PbSnZnSe3 (Imm2); DFT-r2SCAN; lattice constant a 4.022 Å; lattice constant b 5.995 Å; lattice constant c 12.71 Å; density 6.805 g/cm³; mean distance to the nearest neighbour 2.750 Å
ZnBeSe₂ (No. 8), -0.8% uniaxial strain along [010]; DFT-HSE06; lattice constant a 12.67 Å; lattice constant b 3.784 Å; lattice constant c 6.696 Å; density 4.870 g/cm³; mean distance to the nearest neighbour 2.287 Å; shortest distance from Be to its first shell of neighbours 2.220 Å
FeKO₆Cl (No. 149), at 5 GPa; DFT-HSE06; lattice constant a 4.641 Å; lattice constant c 5.706 Å; density 3.531 g/cm³; mean distance to the nearest neighbour 1.766 Å; mean distance from the Cl site to its 6 nearest neighbours 1.637 Å
CrB-type PtHf; rev-vdW-DF2; lattice constant a 3.378 Å; lattice constant b 10.291 Å; lattice constant c 4.279 Å
ScGdS₃ (No. 62); revPBE; lattice constant a 7.097 Å; lattice constant b 9.650 Å; lattice constant c 6.495 Å; vs experiment: a = 7.036, b = 9.457, c = 6.383 Å (diffraction, on the paper's own axes)
Ni₂CoRuSi₈ (No. 166), at 6 GPa; DFT-r2SCAN; lattice constant a 3.767 Å; lattice constant c 37.66 Å; density 5.403 g/cm³; mean distance to the nearest neighbour 2.296 Å; shortest distance from Si to its first shell of neighbours 2.252 Å; longest distance from Si to its first shell of neighbours 2.895 Å
FeLi₆Cl₈ (No. 225), bromine-for-chlorine substitution (6-fold site), 6.25% Br; DFT-r2SCAN; lattice constant a 10.25 Å; mean distance from the doped site to its 6 nearest neighbours 2.626 Å; change in volume per atom 1.544 %
NiLa₃ (No. 62); r²SCAN+rVV10; lattice constant a 7.011 Å; lattice constant b 10.107 Å; lattice constant c 6.645 Å
dehydroxylated pyrophyllite (Al2Si4O11) (P-1), +0.75% biaxial strain in the (001) plane; r²SCAN+D3(BJ); lattice constant a 5.219 Å; lattice constant b 5.225 Å; lattice constant c 9.373 Å; density 2.576 g/cm³; mean distance to the nearest neighbour 1.631 Å; shortest distance from O to its first shell of neighbours 1.611 Å; vs experiment: Al2Si4O11 (P-1): a = 5.191 Å (powder X-ray diffraction, on the paper's own axes)
InNiY₂, slab cut parallel to the (110) plane, about 7 Å thick (on the ordered crystal's own axes); DFT-PBEsol; lattice constant a 4.781 Å; lattice constant b 7.746 Å; mean distance to the nearest neighbour 2.915 Å; height between the outermost atoms 4.856 Å
Fe₂As (diiron arsenide) (No. 129); DFT-r2SCAN; lattice constant a 3.830 Å; lattice constant c 5.720 Å; vs experiment: a = 3.627, c = 5.973 Å (Cu2Sb type)
NiCo₂Nb₃Si₃ (No. 156), +1% uniaxial strain along [0001]; DFT-r2SCAN; lattice constant a 3.842 Å; lattice constant c 10.65 Å; density 6.578 g/cm³; mean distance to the nearest neighbour 2.396 Å; shortest distance from Co to its first shell of neighbours 2.363 Å; longest distance from Co to its first shell of neighbours 2.959 Å
Zn₆BaSi₂ (No. 123); DFT-r2SCAN; lattice constant a 4.166 Å; lattice constant c 9.316 Å
GaZnPdSr (No. 160); DFT-r2SCAN; lattice constant a 4.381 Å; lattice constant c 16.43 Å
GaCuTi₄N₂ (No. 187); DFT-r2SCAN; lattice constant a 2.984 Å; lattice constant c 13.11 Å; density 5.792 g/cm³; mean distance to the nearest neighbour 2.239 Å
C₁₈H₁₂ (No. 15); r²SCAN+D3(BJ); lattice constant a 22.44 Å; lattice constant b 6.005 Å; lattice constant c 8.226 Å; density 1.377 g/cm³; mean distance to the nearest neighbour 1.148 Å; β of the conventional cell 96.64 °; vs experiment: b = 6.196 Å (X-ray diffraction, on the paper's own axes)
In₄SiS₄ (No. 9), +1% uniaxial strain along [010]; DFT-PBEsol; lattice constant a 13.66 Å; lattice constant b 10.95 Å; lattice constant c 6.538 Å; density 4.645 g/cm³; mean distance to the nearest neighbour 2.439 Å; shortest distance from In to its first shell of neighbours 2.731 Å
α-KHF2 (I4/mcm); PBE0; lattice constant a 5.688 Å; lattice constant c 6.847 Å; vs experiment: a = 5.67, c = 6.81 Å (tetragonal)
Al₆Cu₃Ni₂Co (No. 6), +3% biaxial strain in the (001) plane; DFT-PBEsol; lattice constant a 6.693 Å; lattice constant b 2.978 Å; lattice constant c 8.107 Å; density 5.828 g/cm³; mean distance to the nearest neighbour 2.503 Å; shortest distance from Ni to its first shell of neighbours 2.475 Å
Sn₂Mn₃ (No. 62), -2.25% biaxial strain in the (001) plane; DFT-PBEsol; lattice constant a 7.094 Å; lattice constant b 5.157 Å; lattice constant c 8.388 Å; density 8.706 g/cm³; mean distance to the nearest neighbour 2.532 Å; shortest distance from Sn to its first shell of neighbours 2.557 Å; vs experiment: Sn2Mn3 (Pnma): a = 7.555, b = 5.499, c = 8.584 Å (X-ray powder diffraction, on the paper's own axes)
ZnFe₃Hf₄ (No. 123); DFT-r2SCAN; lattice constant a 3.140 Å; lattice constant c 12.85 Å; density 12.41 g/cm³; mean distance to the nearest neighbour 2.723 Å
xenotime erbium phosphate; revTPSS; lattice constant a 6.870 Å; lattice constant c 5.979 Å; vs experiment: a = 6.863, c = 6.007 Å (zircon)
In₂AuTi₃ (No. 123), +1.5% biaxial strain in the (001) plane; DFT-r2SCAN; lattice constant a 3.024 Å; lattice constant c 12.14 Å; density 8.526 g/cm³; mean distance to the nearest neighbour 2.917 Å; shortest distance from In to its first shell of neighbours 3.001 Å; longest distance from In to its first shell of neighbours 3.024 Å
α-titanium aluminum carbide 312; optB86b-vdW; lattice constant a 3.066 Å; lattice constant c 18.562 Å; vs experiment: a = 3.08, c = 18.58 Å
CGeSi₃ (No. 12), at 4 GPa; DFT-PBEsol; lattice constant a 11.60 Å; lattice constant b 3.466 Å; lattice constant c 8.870 Å; density 3.581 g/cm³; mean distance to the nearest neighbour 2.028 Å; shortest distance from Ge to its first shell of neighbours 2.055 Å
Te2O3F2 (P-1), P substituting for O (site 3 of 3), 1 in 12; HSE06+D3; lattice constant a 5.456 Å; lattice constant b 6.347 Å; lattice constant c 7.083 Å; mean distance from the doped site to its 2 nearest neighbours 2.503 Å; change in volume per atom 7.606 %
ZnCdMg₄O₆ (No. 164), -2.4% uniaxial strain along [0001]; DFT-r2SCAN; lattice constant a 3.050 Å; lattice constant c 14.66 Å; density 5.215 g/cm³; mean distance to the nearest neighbour 2.120 Å; shortest distance from Cd to its first shell of neighbours 2.310 Å; longest distance from Cd to its first shell of neighbours 2.310 Å
W3GaC2 (P63/mmc), -1.6% biaxial strain in the (0001) plane; DFT-r2SCAN; lattice constant a 3.016 Å; lattice constant c 18.57 Å; density 14.65 g/cm³; mean distance to the nearest neighbour 2.226 Å; shortest distance from Ga to its first shell of neighbours 2.773 Å; longest distance from Ga to its first shell of neighbours 3.016 Å
FeSn (iron monostannide) (No. 12), no spin; DFT-PBEsol; lattice constant a 12.42 Å; lattice constant b 4.091 Å; lattice constant c 5.157 Å; density 9.096 g/cm³; mean distance to the nearest neighbour 2.535 Å
ZnSnCd₂O₄ (No. 10), at 16 GPa; DFT-r2SCAN; lattice constant a 5.699 Å; lattice constant b 3.245 Å; lattice constant c 5.524 Å; density 8.160 g/cm³; mean distance to the nearest neighbour 2.182 Å; mean distance from the Cd site to its 6 nearest neighbours 2.333 Å
MoNb₅ (No. 123); DFT-r2SCAN; lattice constant a 3.262 Å; lattice constant c 9.881 Å; density 8.852 g/cm³; mean distance to the nearest neighbour 2.814 Å
BiScKCsTe₄ (No. 10); DFT-r2SCAN; lattice constant a 7.828 Å; lattice constant b 4.448 Å; lattice constant c 8.887 Å; density 5.241 g/cm³; mean distance to the nearest neighbour 3.174 Å; β of the conventional cell 106.5 °